Mg (0001)/MgO (001) | r²SCAN+rVV10 | interlayer distance at the interface 2.91 Å
clinopyroxene CaFeGe2O6 | r²SCAN+U | Neel temperature 21 K | magnetic transition temperature (MFA) 37 K | Θ_CW 17 K | spin-wave bandwidth 8.2 meV | largest spin-wave velocity 1.0 km/s | slowest spin-wave velocity v_sw 0.80 km/s
Br1 F6 Na1 [#166] | rSCAN (remark: doubtful) | electron effective mass 2.89 m_0
aluminium tantalate [#14] | HSE06+BSE | electron–hole binding energy of the lowest direct excitonic state 0.778 eV | optical gap (lowest bright exciton) 4.694 eV | index of refraction n at a wavelength of 589 nm accounting for electron-hole attraction 2.196
Ir1 Na4 Rh3 S8 [#166] | r²SCAN | mean atoms-in-molecules (AIM) basin volume for Na 9.0 Å3 | mean atoms-in-molecules (AIM) basin volume for Rh 14.5 Å3 | mean atoms-in-molecules (AIM) basin volume for Ir 16.2 Å3 | mean atoms-in-molecules (AIM) basin volume for S 23.4 Å3
moganite (SiO2) [C2/c], +1.5% biaxial strain in the (100) plane | HSE | average volume per atom 13.9 A^3/atom; vs observed: unstrained SiO2 (C2/c): volume 12.67 Å³/atom (298 K, diffraction)
O6 Se1 Y2 [#142] | r²SCAN | shear modulus 58.7 GPa | modulus of elasticity 152 GPa | Poisson's ratio σ 0.30 | mass density 5.16 g/cm3 | incompressibility K 126 GPa | universal elastic anisotropy index 0.18
AlGaP (25% Al)/AlGaP (75% Al) interface, coherently strained to (001)-oriented Al0.6875Ga0.3125P | HSE06 with spin–orbit coupling | conduction-band offset (Al0.75Ga0.25P minus Al0.25Ga0.75P) -0.286 eV | valence-band offset (Al0.25Ga0.75P minus Al0.75Ga0.25P) 0.311 eV | calculated bandgap of Al0.25Ga0.75P 2.217 eV | calculated bandgap of Al0.75Ga0.25P 2.241 eV
MoSi2-type FeAl2 | r²SCAN | PDOS(E_F) of iron 3d orbitals per eV per atom of Fe 0.009 | PDOS(E_F) of aluminum 3p orbitals per eV per atom of Al 0.006
As1 Ba1 Bi1 Cu1 [#129] | r²SCAN+rVV10 | minimum copper–arsenic bond distance d_min 2.50 Å | NN Bi–Bi separation 3.10 Å | minimum barium–arsenic bond distance d_min 3.39 Å
La6 O12 Te1 [#148] | r²SCAN | shear modulus 54.4 GPa | modulus of elasticity 143 GPa | Poisson's ratio σ 0.32 | mass density 6.23 g/cm3 | incompressibility K 129 GPa | universal elastic anisotropy index 0.07
Mo1 O12 P3 Ti1 [#161] | r²SCAN+U | ΔE_f -2.53 eV per atom
Br1 Cl1 Eu1 [#62] | r²SCAN+rVV10 | energy above the convex hull 0.0 meV atom⁻¹ | cohesive energy 4.35 eV per atom | mass density 5.65 g/cm3
dehydroxylated pyrophyllite (Al2Si4O11) | HSE06+D3(BJ) | softest optical mode frequency at q = 0 (negative if unstable) 79.59 cm⁻¹
half-Heusler ScNiSb | r²SCAN | mass density 6.67 g/cm3 | E_compound − E_competing phases -239 meV atom⁻¹ | cohesive energy 4.73 eV per atom
Ag2TiF7 [C2/c] | r²SCAN with spin–orbit coupling | orbital moment μ_L of Ag with magnetisation parallel to [4 0 −1] 0.022 Bohr magnetons | Ag orbital moment for magnetization along the b axis 0.083 Bohr magnetons
Cu1 K1 La2 S4 [#63] | r²SCAN+rVV10 | EFG tensor eigenvalue V_zz for K 0.61 ×10²¹ V/m² | (V_xx − V_yy)/V_zz at the K site 0.62 | magnitude of e²qQ/h at the K site 0.888 MHz | highest K NQR frequency 0.472 MHz | EFG tensor eigenvalue V_zz for La 1.52 ×10²¹ V/m² | (V_xx − V_yy)/V_zz at the La site 0.14
In4 S1 Te2 [#58], temperature: 600, bands: hse06, carriers: holes, doping: 19 | r²SCAN's bands fitted to HSE06's (with spin-orbit coupling) | E_g of the adopted band structure in HSE06 with spin-orbit interaction 0.43 eV
Ca2 Ga2 S3 Se2 [#164] | r²SCAN with spin–orbit coupling | intrinsic σ/τ along the a axis at 900 K 0.0029 ×10¹⁸ per Ω m s | undoped conductivity σ along lattice vector c divided by scattering time τ at 900 K 0.00032 ×10¹⁸ per Ω m s
Ba1 Mo1 O8 P2 [#2] | r²SCAN+U | net spin moment 0.00 μB per atom
antifluorite K2Te (110)/cubic ZnSe (110) | r²SCAN+rVV10 | work of separation per unit area 0.500 J/m2 | d_min (film–substrate) 2.72 Å | potential step due to the interface dipole -2.22 eV
Au1 Br1 O3 Se1 [#2] | r²SCAN+rVV10 | ΔE_f -0.49 eV per atom
tantalum dioxide [#61], at 600 K | r²SCAN | cutoff frequency for 50% of the phonon heat transport 67 cm⁻¹ | cutoff frequency for 90% of the phonon heat transport 248 cm⁻¹
F7 In3 Se1, neutral F vacancy defect (Vac_F) (site 1 of 3) in a sheet, 33-atom cell, from the pure elements | N12 (remark: doubtful: it includes the strain energy of another functional's geometry) | defect formation energy 4.49 eV
TlPuHF6 [P1] | r²SCAN | ΔE_f -2.92 eV per atom
Co2 Ir1 O9 Sr3 [#5] | r²SCAN+U | shear modulus 57.1 GPa | modulus of elasticity 152 GPa | Poisson's ratio σ 0.33 | mass density 6.58 g/cm3 | incompressibility K 149 GPa | universal elastic anisotropy index 1.1
Au1 Ba1 Ge1 In2 [#107] | r²SCAN+D3(BJ) | electronic DOS in a window of about ±0.2 eV centered on the Fermi energy 0.300 states/eV per atom
bismuth orthoborate [#14], Si-on-B substitution (Si_B) | DD-RSH-CAM | E(0/1+) - E_VBM 3.98 eV | E_CBM - E(0/1+) 1.40 eV | E(1-/0) - E_VBM 4.70 eV | E_CBM - E(1-/0) 0.68 eV
LaB5O9 [P21/c] | r²SCAN | E_CB2 − E_CB1 0.00 eV | effective mass (holes) 8.2 m_0 | effective hole mass for density of states calculations 11 m_0 | valence-band effective DOS at room temperature 8.9e+20 per cm³ | energy separation ΔE to the next valence band 0.00 eV
In1 Lu1 N4 Sc2 [#47] | HSE | calculated E_gap 1.67 eV
Be1 Cd1 O2(102) [#122], top layer O, then Cd2Be2O2, from the bulk band edges | HSE | surface ionisation energy 6.99 eV
Cl11 K1 Nb2 [#2] | r²SCAN+rVV10 | electron effective mass along a direction 18° from [110] 1.3 m_0 | electron effective mass along a direction 19° from [1−10] 1.7 m_0